First-principles data

* CaLa8Rh4 [C2/m, No. 12]: DFT (r2SCAN) average volume per atom 34 A^3/atom
* inverse Heusler Fe2CoSi, under biaxial strain of +1.5% in the (001) plane: HISS (remark: doubtful) average volume per atom 12 A^3/atom
* NF3·HF [Cm, No. 8]: r2SCAN+rVV10 average volume per atom 12 A^3/atom
* HfFe4P2 [P42/mnm]: DFT (r2SCAN) average volume per atom 13 A^3/atom
* Y4Ag2AuAl [R-3m, No. 166]: DFT (r2SCAN) average volume per atom 24 A^3/atom
* CaMgCo2Si2 [P-3m1, No. 164], P = 9 GPa: PET-OMat-S (machine-learned potential) average volume per atom 15 A^3/atom
* FeB-type hafnium monosilicide: vdW-DF-cx average volume per atom 17 A^3/atom; vs experimental value: volume = 16.97 Å³/atom (diffraction)
* MoPt [Pmma, No. 51]: DFT-PBEsol average volume per atom 15 A^3/atom
* NbAuAl [P-6m2, No. 187]: DFT (r2SCAN) average volume per atom 17 A^3/atom
* GeO2 [Pbcn]: DFT (r2SCAN) average volume per atom 9 A^3/atom; vs experimental value: GeO2 (P42/mnm): volume = 9.20 Å³/atom (diffraction)
* Ir2Ni12CuAg [Cmmm, No. 65]: DFT-PBEsol average volume per atom 11 A^3/atom
* Pb3Sn2Se4Te [R3m, No. 160]: optB88-vdW average volume per atom 30 A^3/atom
* Cs3RhF6 [R-3, No. 148]: PET-MAD-S 1.6 (machine-learned potential) average volume per atom 21 A^3/atom
* Ga2AlSb3 [I-4m2, No. 119]: PET-OMat-S (machine-learned potential) average volume per atom 30 A^3/atom
* CuSn2 [Fm-3m, No. 225]: MS-B86bl average volume per atom 22 A^3/atom
* Hg3ZnSTe3 [R3m, No. 160]: DFT (r2SCAN) average volume per atom 31 A^3/atom
* SrB2PtO6 [R-3, No. 148]: SevenNet-0 (machine-learned potential) average volume per atom 12 A^3/atom
* RuAl2 [Cmcm, No. 63]: PET-OMAD-S (machine-learned potential) average volume per atom 14 A^3/atom
* Sc4InSe6 [Cmcm, No. 63]: DFT (r2SCAN) average volume per atom 24 A^3/atom
* In [I41/acd]: DFT (r2SCAN) average volume per atom 27 A^3/atom; vs experimental value: In (I4/mmm): volume = 25.49 Å³/atom (diffraction)
* HfAgZn11 [C2/m, No. 12]: DFT (r2SCAN) average volume per atom 15 A^3/atom
* InYScAl [F-43m, No. 216]: SevenNet-0 (machine-learned potential) average volume per atom 23 A^3/atom
* CaLa2Pd9 [P4/mmm, No. 123]: DFT (r2SCAN) average volume per atom 18 A^3/atom
* Nb4V2C3 [P31m, No. 157]: DFT-PBEsol average volume per atom 13 A^3/atom
* ScGe4Te2 [R-3m, No. 166]: DFT (r2SCAN) average volume per atom 27 A^3/atom
* RhPt9In2 [P4/mmm, No. 123]: DFT (r2SCAN) average volume per atom 16 A^3/atom
* PtCu3 [Pm-3m]: DFT (r2SCAN) average volume per atom 12 A^3/atom
* Y6MgAl5 [Cmmm, No. 65]: DFT (r2SCAN) average volume per atom 24 A^3/atom
* AgGaS2 (silver thiogallate) [R-3m, No. 166]: DFT (r2SCAN) average volume per atom 20 A^3/atom; vs experimental value: AgGaS2 (I-42d): volume = 21.15 Å³/atom (diffraction)
* MgInAlTe4 [I-4, No. 82], [100] axis strained uniaxially by -1%: DFT-PBEsol average volume per atom 33 A^3/atom
* NaCr3O8 [P21/c, No. 14]: r2SCAN+U average volume per atom 13 A^3/atom
* SrHOF [P63mc]: DFT (LDA) (remark: doubtful: it relaxed to a cell whose proportions differ from the given one's by over 8%) average volume per atom 12 A^3/atom